Simulation summary

orthorhombic chromium monoboride (+4.5% shear, axes [001] and [100]) was studied in MGGAC, where its density of states within about 0.2 eV of the Fermi energy equals 0.608 states/eV per atom and its average electron speed at the Fermi level equals 3.563 10⁵ m/s. Within DFT (r2SCAN), orthorhombic Ga4NP2Sb (Pmm2) is found to have a density of states within about 0.2 eV of the Fermi energy of 0.126 states/eV per atom. tetragonal intermetallic MnPt8 (I4/mmm) was studied in DFT (r2SCAN), where its density of states within about 0.2 eV of the Fermi energy equals 0.938 states/eV per atom, its spin polarization near EF equals 14.31 % and its maximum local spin moment equals 4.126 μ_B. The (10-11) surface plane of rhombohedral tantalum niobium indium selenide Ta2NbIn2Se6 (R32) (t_film = 10.1 Å) was studied in r2SCAN-L, where its density of states within about 0.2 eV of the Fermi energy equals 0.367 states/eV per atom. hexagonal Zr3Ti3Ge2As (P-62m) was studied in HISS, where its density of states within about 0.2 eV of the Fermi energy equals 0.193 states/eV per atom. Within GAM, tetragonal intermetallic LaCa4Mg (P4/mmm) (remark: doubtful) is found to have a density of states within about 0.2 eV of the Fermi energy of 1.794 states/eV per atom. Within HISS, LiAgZn2 (Fm-3m) is found to have a density of states within about 0.2 eV of the Fermi energy of 0.225 states/eV per atom and an average electron speed at the Fermi level of 14.44 10⁵ m/s. Within WC, tetragonal intermetallic Fe2CoNi (P4/mmm) ((110) plane strained biaxially by -4.5%) is found to have a density of states within about 0.2 eV of the Fermi energy of 1.055 states/eV per atom, an average electron speed at the Fermi level of 2.561 10⁵ m/s, a spin polarization near EF of -64.40 % and a maximum local spin moment of 2.565 μ_B. Within r2SCAN+rVV10, hexagonal intermetallic WRu5 (P-62m) is found to have a density of states within about 0.2 eV of the Fermi energy of 0.733 states/eV per atom. Within r2SCAN+SOC, tetragonal yttrium titanium nitride YTi2N3 (I4/mmm) (in the YZr2N3 lattice) is found to have a density of states within about 0.2 eV of the Fermi energy of 0.445 states/eV per atom. Within WC, cubic mercury selenide HgSe2 (Fm-3m) is found to have a density of states within about 0.2 eV of the Fermi energy of 0.842 states/eV per atom and an average electron speed at the Fermi level of 6.151 10⁵ m/s. Tl4H3F (I4/mmm) was studied in hybrid DFT (HSE06), where its density of states within about 0.2 eV of the Fermi energy equals 0.122 states/eV per atom. Within MS2, orthorhombic intermetallic WMoRhRu (Pmmm) is found to have a density of states within about 0.2 eV of the Fermi energy of 0.750 states/eV per atom and an average electron speed at the Fermi level of 5.921 10⁵ m/s. Within hybrid DFT (HSE06), hexagonal intermetallic MnCo3 (P-6m2) is found to have a density of states within about 0.2 eV of the Fermi energy of 0.423 states/eV per atom, a spin polarization near EF of -54.20 % and a maximum local spin moment of 3.428 μ_B. In the lab, Co0.75Mn0.25 (alloy, Fm-3m) shows an ordered moment of 0.6 μB (for Co, average moment). orthorhombic intermetallic Ta9Cu (Cmmm) (in the V9Cu lattice) was studied in DFT (r2SCAN), where its density of states within about 0.2 eV of the Fermi energy equals 0.787 states/eV per atom. In4AsBi3 (R3m) was studied in rVV10, where its density of states within about 0.2 eV of the Fermi energy equals 0.126 states/eV per atom. tetragonal intermetallic Pd3Au (I4/mmm) was studied in MS1, where its density of states within about 0.2 eV of the Fermi energy equals 1.426 states/eV per atom and its average electron speed at the Fermi level equals 2.634 10⁵ m/s. Within rSCAN, L21 FeCo2Ga is found to have a density of states within about 0.2 eV of the Fermi energy of 0.395 states/eV per atom, an average electron speed at the Fermi level of 4.918 10⁵ m/s, a spin polarization near EF of -6.39 % and a maximum local spin moment of 2.922 μ_B. Within r2SCAN+rVV10, the (101) surface plane of tetragonal intermetallic Ti4NiZn (P4/mmm) (t_film = 11.4 Å) is found to have a density of states within about 0.2 eV of the Fermi energy of 0.837 states/eV per atom. cubic intermetallic Ir2CuAl (Fm-3m) was studied in revTPSS, where its density of states within about 0.2 eV of the Fermi energy equals 0.942 states/eV per atom and its average electron speed at the Fermi level equals 3.842 10⁵ m/s. Within DFT (r2SCAN), tetragonal intermetallic Y2TaNbSn2 (P-4m2) (+1.5% shear, axes [110] and [001]) is found to have a density of states within about 0.2 eV of the Fermi energy of 0.972 states/eV per atom, a strain energy of 0.851 meV per atom and a shearing stress of 0.764 GPa. Cr2Fe5Pd3 (P2/m) (+3.38% shear strain between [001] and [010]) was studied in DFT (r2SCAN) (remark: doubtful: the cells may be in different spin or electronic states, so their differences needn't come from the stated change), where its density of states within about 0.2 eV of the Fermi energy equals 0.802 states/eV per atom, its spin polarization near EF equals -1.50 %, its maximum local spin moment equals 3.193 μ_B and its strain energy equals 142.8 meV per atom. LaNiIn (P-62m) was studied in TPSS, where its density of states within about 0.2 eV of the Fermi energy equals 0.790 states/eV per atom. Within DFT (r2SCAN), cubic ordered Hf0.5Ti0.5Al2 (F-43m) is found to have a density of states within about 0.2 eV of the Fermi energy of 0.338 states/eV per atom and a directionally averaged resistivity–mean free path product of 70.18 10⁻¹⁶ Ω m². tetragonal barium scandium carbide Ba2ScC4 (I4/mmm) was studied in TM, where its density of states within about 0.2 eV of the Fermi energy equals 0.716 states/eV per atom. Within hybrid DFT (HSE06), trigonal tantalum vanadium indium carbide TaV3In2C2 (P3m1) is found to have a density of states within about 0.2 eV of the Fermi energy of 0.508 states/eV per atom. Within hybrid DFT (HSE06), hexagonal MgSiB4 (P6/mmm) (in the MgAlB4 lattice) is found to have a density of states within about 0.2 eV of the Fermi energy of 0.118 states/eV per atom. Rh7Al (Fm-3m) (-1.5% biaxial strain in the (001) plane) was studied in DFT (LDA), where its density of states within about 0.2 eV of the Fermi energy equals 0.983 states/eV per atom. trigonal BaSrZn2SiGa (P3m1) (in the BaSrZn2SiSn lattice) was studied in WC, where its density of states within about 0.2 eV of the Fermi energy equals 0.692 states/eV per atom. Within r2SCAN+D3(BJ), CaMgLuWO6 (Cm) is found to have a density of states within about 0.2 eV of the Fermi energy of 0.445 states/eV per atom. Within vdW-DF, a (111)-oriented film of lanthanum indium nitride La6In2N (~12 Å thick, indexed on the ordered crystal's axes) is found to have a density of states within about 0.2 eV of the Fermi energy of 1.207 states/eV per atom. Within DFT (LDA), GdSnS (P4/nmm) is found to have a density of states within about 0.2 eV of the Fermi energy of 0.478 states/eV per atom, a spin polarization near EF of -9.85 % and a maximum local spin moment of 6.851 μ_B.